Computed values

C$_{18}$H$_{6}$Mn$_{3}$O$_{12}$ [P2$_{1}$/c, #14]; r2SCAN+rVV10; nearest neighbours (H–C) 1.08 Å; nearest neighbours (C–O) 1.25 Å; nearest neighbours (C–C) 1.38 Å; nearest neighbours (Mn–O) 2.06 Å
Fe2Co5Ni5 [C2/m]; GGA-PBEsol; energy of formation -0.02 eV/atom
ilmenite-type VCuO$_{3}$ [R$\bar{3}$, #148]; the study of doping limits (r2SCAN, against HSE06's band edges); n-type doping limit below the conduction-band bottom 0.23 eV; p-type doping limit above the valence-band top 0.26 eV
Mo$_{6}$HgS$_{8}$ Chevrel phase; linear response in r2SCAN; electron-phonon coupling λ 1.93
SnCoTiLi [F$\bar{4}$3m, #216]; LDA; energy of formation -0.54 eV/atom
ZnY$_{2}$GeN$_{4}$ [I$\bar{4}$, #82]; GGA-PBEsol; hole mass (harmonic mean over directions) 2.037 m_e; shear modulus (Hill average) 33.74 GPa; Young's modulus (Hill average) 93.46 GPa; elastic constant C11 180.0 GPa; elastic constant C12 120.4 GPa
Pu$_{3}$NaCs$_{4}$Br$_{12}$ [Im$\bar{3}$m, #229]; r2SCAN+rVV10; volume 38.8 Å³/atom
Zr$_{2}$N$_{2}$Se [P6$_{3}$/mmc, #194]; r²SCAN; energy above hull 0.0 meV/atom; cohesive energy 6.59 eV/atom; density 6.27 g/cm³
Nb$_{4}$Ca$_{3}$O$_{12}$F$_{2}$ [C2/c, #15]; r²SCAN; bulk modulus 109 GPa
Be2SiO4 [R-3]; r²SCAN; volume 8.8 Å³/atom; vs experiment: volume = 8.82 Å³/atom (diffraction)
PtLa$_{2}$Ba [R$\bar{3}$m, #166]; HSE; lowest optical phonon at the zone centre (negative if imaginary) 16.58 cm⁻¹
Cs2HgBe2I6 [P-1]; r2SCAN+rVV10; volume 41.5 Å³/atom
ZnBa$_{2}$Sb$_{2}$ [Ibam, #72], migration of the zinc interstitial, ion charge: 2, path: the easiest; r2SCAN+rVV10 on a learned potential's paths; migration barrier 0.83 eV
Zr$_{2}$Cu in contact with H-terminated diamond (110); r²SCAN; interface energy 0.80 J/m²
PtPdMo$_{3}$N [P2$_{1}$3, #198]; r²SCAN; field gradient Vzz (Mo) -5.34 ×10²¹ V/m²; field gradient's asymmetry (Mo) 0.83; quadrupole coupling size (Mo) 2.84 MHz; highest NQR line (Mo) 0.773 MHz; field gradient Vzz (N) 0.47 ×10²¹ V/m²; field gradient's asymmetry (N) 0.00
Cu$_{2}$BaO$_{3}$ [Cmmm, #65], calculated at 300 K; r²SCAN; cubic forces at classical thermal displacements percent of harmonic 21; four phonon percent of heat carrying phonons scattering 7; tunnelling percent of conductivity 4